{"formula": "MgP2O6", "sg": "C2/c, No. 15", "case": "(110) surface, O-terminated, with P beneath, from the bulk band edges", "xc": "hybrid DFT (HSE06)", "E_vac − E_VBM [eV]": 11.51}
{"formula": "copper zirconium selenide Cu2ZrSe3", "sg": "P21/m, No. 11", "xc": "r2SCAN+rVV10", "mean atomic volume [Å3/atom]": 21.7}
{"formula": "francium europium chloride FrEuCl3", "sg": "P4/mbm, No. 127", "xc": "r2SCAN+rVV10", "energy above the hull (EAH) [meV atom⁻¹]": 0.0, "calculated density [g/cc]": 4.61, "formation energy per atom including spin-orbit coupling [eV/atom]": -2.610}
{"formula": "potassium lithium indium fluoride KLiInF5", "sg": "C2/c, No. 15", "xc": "r2SCAN + spin-orbit coupling", "spin splitting ΔEVB [meV]": 0.00, "spin-splitting parameter α of the valence band [eV Å]": 0.00, "spin-orbit-induced spin splitting in the conduction band [meV]": 0.00, "spin-splitting strength α in the conduction band [eV Å]": 0.00}
{"formula": "magnesium iron chromium oxide MgFeCrO4", "sg": "P4122, No. 91", "case": "at 300 K", "xc": "r2SCAN+U", "50% thermal conductivity accumulation frequency at 100 nm grain size [cm⁻¹]": 125, "90% thermal conductivity accumulation frequency at 100 nm grain size [cm⁻¹]": 267}
{"formula": "bismuth scandium rhodium oxide Bi2ScRhO6", "sg": "P21/c, No. 14", "xc": "DFT (r2SCAN)", "energy above the hull (EAH) [meV atom⁻¹]": 35, "cohesive energy of the solid [eV/atom]": 4.91, "calculated density [g/cc]": 8.74, "formation energy per atom including spin-orbit coupling [eV/atom]": -1.706}
{"formula": "Sm-Co-Al compound SmCo2Al8", "sg": "Pbam, No. 55", "xc": "DFT (r2SCAN)", "stiffness coefficient c44 [GPa]": 91.9, "stiffness coefficient c55 [GPa]": 86.1, "stiffness coefficient c66 [GPa]": 74.6}
{"formula": "Fe-Rh-Ir compound Fe2Rh9Ir", "sg": "P4/mmm, No. 123", "xc": "DFT (r2SCAN)", "logarithmic volume derivative of the magnetic moment": 0.85, "incompressibility K [GPa]": 261}
{"formula": "As2Te3O11", "sg": "P-1", "case": "at 300 K", "xc": "r2SCAN+rVV10", "lattice thermal conductivity along the a axis [W/(m K)]": 4.7, "lattice thermal conductivity along the b axis [W/(m K)]": 2.5, "κL,c [W/(m K)]": 3.2}
{"formula": "yttrium zinc sulfide Y2ZnS4", "sg": "Pnma, No. 62", "case": "Y vacancy defect (VY), site 4c at 0.23 0.25 0.49", "xc": "hybrid DFT (HSE06)", "(1+/3−) level relative to the valence band maximum [eV]": 1.35, "(1+/3−) level's depth below the conduction band minimum [eV]": 2.03}
{"formula": "Be2Mg2STe3", "sg": "P-4m2, No. 115", "xc": "DFT (r2SCAN)", "electron effective mass m* [m_0]": 0.35}
{"formula": "Bi7O5F11", "sg": "C2, No. 5", "xc": "DFT (r2SCAN)", "hole effective mass perpendicular to the ab plane [m_0]": 3.2, "mh* along a [m_0]": 24}
{"formula": "Y2Ni4As3P", "sg": "P-4m2, No. 115", "xc": "DFT (r2SCAN)", "stiffness coefficient c11 [GPa]": 199, "stiffness coefficient c12 [GPa]": 101, "stiffness coefficient c13 [GPa]": 106, "stiffness coefficient c33 [GPa]": 220, "stiffness coefficient c44 [GPa]": 62.9, "stiffness coefficient c66 [GPa]": 42.1}
{"formula": "potassium barium platinum oxide K2BaPtO4", "sg": "I-4m2, No. 119", "xc": "SCAN", "N(E) within ~0.2 eV of EF [states/eV per atom]": 1.399}
{"formula": "Nb-V-W compound NbV2W", "sg": "P4/mmm, No. 123", "xc": "DFT (r2SCAN)", "real dielectric function ε1(633 nm)": 1.9, "imaginary dielectric function ε2(633 nm)": 25}
{"formula": "palladium germanide Pd3Ge", "sg": "Immm, No. 71", "xc": "DFT (r2SCAN)", "dNN(Pd–Ge) [Å]": 2.45}
{"formula": "SiO1.24N0.51 glass", "xc": "r2SCAN+rVV10", "remark": "a learned potential made the glass; the cells have voids", "harmonic cV at 500 K [J g⁻¹ K⁻¹]": 0.966, "harmonic cV at 600 K [J g⁻¹ K⁻¹]": 1.03}
{"formula": "Ca-Al compound CaAl3", "sg": "P63/mmc, No. 194", "case": "(0001) surface", "xc": "DFT (r2SCAN)", "E_vac − EF [eV]": 2.83}
{"formula": "La40O60 glass", "case": "O vacancy defect (VO), mean over sites", "xc": "hybrid DFT (HSE06)", "remark": "this method failed its lab check; a learned potential made the glass", "(2+/1+) level relative to the valence band maximum [eV]": 3.59, "(2+/1+) level's depth below the conduction band minimum [eV]": 1.16, "(1+/0) level relative to the valence band maximum [eV]": 4.07, "(1+/0) level's depth below the conduction band minimum [eV]": 0.69, "(0/1−) level relative to the valence band maximum [eV]": 4.15}
{"formula": "Ti-Al compound Ti5Al", "sg": "Cmmm, No. 65", "case": "-0.8% biaxial strain in the (001) plane", "xc": "DFT (r2SCAN)", "unit-cell edge length a [Å]": 4.036, "unit-cell parameter b [Å]": 12.17, "lattice parameter c [Å]": 4.090, "calculated density [g/cc]": 4.403, "average distance from each atom to its closest neighbor [Å]": 2.851, "d_min(Ti–first shell) [Å]": 2.847}
{"formula": "promethium terbium holmium nitride Pm2TbHoN4", "sg": "P2/m, No. 10", "xc": "DFT (r2SCAN)", "mean atomic volume [Å3/atom]": 15.6}
{"formula": "orthorhombic Cr3C2(001)/hexagonal SrIn2P2(0001) interface", "xc": "r2SCAN+rVV10", "minimum atom–atom distance between film and substrate [Å]": 2.61, "interface dipole [eV]": 0.25}
{"formula": "K2NiF4-type Ca2SiO4", "sg": "I4/mmm, No. 139", "case": "at 4 GPa", "xc": "rMS-RPBEl", "mean atomic volume [Å3/atom]": 10.8, "observed": "Ca2SiO4 (P21/c) at ambient pressure: volume 12.24 Å³/atom (diffraction)"}
{"formula": "Fe2Zn5", "sg": "P4/mbm", "xc": "DFT (r2SCAN)", "smallest iron–iron separation d_min [Å]": 2.57, "smallest zinc–zinc separation d_min [Å]": 2.57}
{"formula": "Sr6Te3SeS2", "sg": "C2/m", "xc": "r2SCAN+rVV10", "stiffness coefficient c11 [GPa]": 77.3, "stiffness coefficient c12 [GPa]": 22.2, "stiffness coefficient c13 [GPa]": 29.4, "stiffness coefficient c22 [GPa]": 77.3, "stiffness coefficient c23 [GPa]": 29.5, "stiffness coefficient c33 [GPa]": 70.4}
{"formula": "cesium magnesium telluride Cs2Mg3Te4", "sg": "Ibam, No. 72", "xc": "hybrid DFT (HSE06)", "largest principal value of the lattice thermal conductivity tensor at 300 K (HSE06, phonon BTE) [W/(m K)]": 0.63, "ΔκL/κL from natural to isotopically pure composition (HSE06, 300 K) [%]": 2.02}
{"formula": "In4S2Se3Te", "sg": "Pm, No. 6", "case": "at 4.5 GPa", "xc": "DFT (LDA)", "calculated band gap [eV]": 0.00}
{"formula": "Pt4Al7Sn", "sg": "P-43m", "xc": "PET-OMAD-S (machine-learned potential)", "incompressibility [GPa]": 125}
{"formula": "silver cadmium thallium selenide AgCd2TlSe4", "sg": "I-42m, No. 121", "xc": "hybrid DFT (HSE06)", "calculated band gap [eV]": 0.68}
{"formula": "C8H18N8O4S2", "sg": "P21/c, No. 14", "xc": "hybrid DFT (HSE06)", "calculated band gap [eV]": 4.40}
{"formula": "Sn5AsTe4", "sg": "I4, No. 79", "xc": "r2SCAN+rVV10", "ε2^inter(3 eV)": 16, "ε2^inter(5 eV)": 3.1}
{"formula": "Zr3Ni4Ge4", "sg": "Immm", "case": "holes", "xc": "HSE06 + spin-orbit coupling", "absolute Seebeck coefficient S(T = 900 K) at doping level N = 1e+18 cm⁻³ [uV/K]": 20, "absolute Seebeck coefficient S(T = 900 K) at doping level N = 1e+19 cm⁻³ [uV/K]": 20, "absolute Seebeck coefficient S(T = 900 K) at doping level N = 1e+20 cm⁻³ [uV/K]": 21, "absolute Seebeck coefficient S(T = 900 K) at doping level N = 1e+21 cm⁻³ [uV/K]": 26}